{"compound": "Sr2Pd6In", "space_group": "C2/m", "method": "r2SCAN meta-GGA", "average interband ε₂ between 800 and 2500 nm": 36}
{"compound": "Y2TiRh2", "space_group": "C2/c, no. 15", "method": "r2SCAN meta-GGA", "4d-projected electron count per Y site in the occupied bands": 1.9, "band center ε_4d − E_F of occupied Y states [eV]": -2.13, "3d-projected electron count per Ti site in the occupied bands": 2.8, "band center ε_3d − E_F of occupied Ti states [eV]": -2.07, "4d-projected electron count per Rh site in the occupied bands": 8.4, "band center ε_4d − E_F of occupied Rh states [eV]": -2.96}
{"compound": "In3Al2Sb2As3", "space_group": "R3m, no. 160", "method": "DFT (PBEsol)", "V/N [A^3/atom]": 28.5}
{"compound": "Sr3AlP3", "space_group": "Cmce, no. 64", "method": "r2SCAN with spin–orbit coupling", "E_g (r2SCAN+SOC) [eV]": 1.43}
{"compound": "LaAg2In2", "space_group": "I4/mmm", "method": "r2SCAN meta-GGA", "density of states at the Fermi energy [per eV per atom]": 0.53}
{"compound": "tetragonal scheelite BiVO4", "expt.": "BiVO4 (phase not stated): refractive index 2.45 (at 670 nm, mean index)", "method": "HSE06+BSE", "binding energy E_bind of the lowest momentum-direct exciton [eV]": 0.298, "lowest bright exciton energy [eV]": 3.041, "absorption edge at α = 10 μm⁻¹ [eV]": 2.872, "reflectivity R(λ = 589 nm) [%]": 21.70, "refractive index at 589 nm": 2.744}
{"compound": "Sr2MgRh2", "space_group": "Immm, no. 71", "method": "r2SCAN meta-GGA", "Bader volume averaged over Sr sites [Å^3]": 20.1, "Bader volume averaged over Mg sites [Å^3]": 9.7, "Bader volume averaged over Rh sites [Å^3]": 34.8}
{"compound": "SrPdSbO6", "space_group": "P312", "method": "r2SCAN meta-GGA", "CIE L*": 46, "colour parameter a*": 0.00, "yellowness (b*)": -9, "chroma C*": 9}
{"compound": "Ca2InRuO6", "space_group": "P2_1/c, no. 14", "method": "r2SCAN meta-GGA", "RMS atomic displacement (Ru, a axis, 298 K) [Å]": 0.055, "Ru rms displacement from equilibrium along b, ⟨u_b²⟩^(1/2), at 298 K [Å]": 0.053, "root-mean-square displacement of ruthenium along the c axis at 298 K [Å]": 0.055, "RMS atomic displacement (O, a axis, 298 K) [Å]": 0.083, "O rms displacement from equilibrium along b, ⟨u_b²⟩^(1/2), at 298 K [Å]": 0.082, "root-mean-square displacement of oxygen along the c axis at 298 K [Å]": 0.085}
{"compound": "KVO(PO4)", "space_group": "P212121", "method": "r2SCAN+U and HSE06", "ε(0)": 5.5}
{"compound": "La6ZnIn5", "space_group": "Cmmm, no. 65", "method": "r2SCAN meta-GGA", "d_NN(La–Zn) [Å]": 3.34, "d_NN(La–In) [Å]": 3.37}
{"compound": "LaMn2Ge2", "space_group": "I4/mmm, no. 139", "expt.": "ordered moment 3.13 μB (ThCr2Si2-type tetragonal, for Mn, 28 K, powder neutron diffraction), saturation moment per atom 0.6 μB (ThCr2Si2 type, powder, 4.2 K, at 20 kOe, Faraday method)", "method": "r2SCAN meta-GGA", "largest atom-resolved magnetic moment [Bohr magnetons]": 3.72, "μ_0M [T]": 0.00, "unsigned degree of spin polarisation at E_F [%]": 0.00, "E(lowest non-FM order) − E(FM) [meV per magnetic atom]": -113}
{"compound": "RbGa3F8", "space_group": "P2/m, no. 10", "method": "r2SCAN+rVV10", "magnetization M [μB/atom]": 0.00}
{"compound": "CsErZnSe3", "space_group": "Cmcm", "system": "Zr on Er's site", "method": "r2SCAN+rVV10 with HSE06 band edges", "number of unpaired electrons outside 4f shells in charge state +1": 0.00, "number of unpaired electrons outside 4f shells in charge state 0": 1, "number of unpaired electrons outside 4f shells in charge state -1": 2}
{"compound": "Na2BiSbSe4", "space_group": "I-4m2, no. 119", "method": "r2SCAN+rVV10", "V/N [A^3/atom]": 25.3}
{"compound": "Zn2HgAsI3", "space_group": "Pm, no. 6", "system": "+0.8% (010) biaxial strain", "method": "GLLB-SC", "computed band-gap energy [eV]": 1.36}